Measurements on CuScS2 (P3m1) find a band gap of 1.8 eV (optical absorption). We ran DFT-HSE06 on CuScS2 [No. 156] and found that its calculated Eg is 2.00 eV. We ran DFT-HSE06 on SrMnCr2O8 [P-3m1] and found that its calculated Eg is 2.66 eV. When Cu2FeAlO4 [No. 164] is calculated with MS-PBEl, the calculated Eg is 0.00 eV. When MoNi3Al2 [P4/mmm] is calculated with DFT-r2SCAN, the calculated Eg is 0.00 eV. We ran r2SCANh on AgGeSiP3 [Cm] and found that its calculated Eg is 0.39 eV. We ran DFT-HSE06 on Co2(CO3)Cl2 [No. 11] and found that its calculated Eg is 3.35 eV. When Fe2NiTe3 [No. 167] is calculated with DFT-HSE06, the calculated Eg is 0.00 eV. We ran DFT-HSE06 on ZrPd2O6 [No. 162] (+0.5% axial strain in the [1-100] direction) (remark: doubtful: the k-points may have missed a band edge, or a crossing of bands) and found that its calculated Eg is 2.73 eV. When BaPd2Si2 [No. 63] is calculated with DFT-r2SCAN, the calculated Eg is 0.00 eV. We ran DD-RSH-CAM with spin-orbit coupling on AgGa5Se8 [No. 111] and found that its calculated Eg is 1.83 eV. When RaIn2F8 [No. 12] is calculated with DFT-HSE06, the calculated Eg is 5.87 eV. When Hg4SSe3 [No. 115] is calculated with DFT (LDA), the calculated Eg is 0.00 eV. When Heusler PrAu2In is calculated with DFT-PBEsol (remark: 4f levels left out), the calculated Eg is 0.00 eV. When AgMn2GaSe4 [No. 121] (lattice parameters set to AgZn2GaSe4 values) is calculated with DFT-r2SCAN, the calculated Eg is 0.73 eV. We ran DFT (LDA) on HfTi2PtSe8 [No. 10] and found that its calculated Eg is 0.00 eV. When CuZnS2 [No. 160] is calculated with DFT-r2SCAN, the calculated Eg is 0.00 eV. We ran B3LYP on diamond-cubic germanium [No. 227] (at the r2SCAN geometry) and found that its calculated Eg is 0.77 eV. We ran PBEsol+D3(BJ) on Sn4S5Te3 [No. 156] (+2% [1-100] uniaxial strain, lateral dimensions fixed) and found that its calculated Eg is 0.00 eV. Measurements on unstrained Cs2TiBr6 (Fm-3m) find a band gap of 1.8 eV (quasi-direct). We ran DFT (LDA) on Cs2TiBr6 [Fm-3m] (on the lattice of Cs2ZrBr6) and found that its calculated Eg is 1.47 eV. When Na3BiO4 (monoclinic, P2/c) is measured, the band gap is 2.61 eV (powder). When Na3BiO4 [No. 139] is calculated with DFT-HSE06, the calculated Eg is 2.26 eV. When Ag2BiGeS4 [No. 31] is calculated with DFT-HSE06, the calculated Eg is 0.00 eV. When C13H9AgN4O3 [No. 9] is calculated with DFT-HSE06, the calculated Eg is 2.67 eV. We ran HISS on W3MoN4 (010) [No. 31] (slab thickness = 11.4 Å) and found that its calculated Eg is 0.00 eV. When Na2TaBiO6 [No. 146] (biaxially strained by +0.8% in the (10-10) plane) is calculated with DFT-PBEsol, the calculated Eg is 1.20 eV.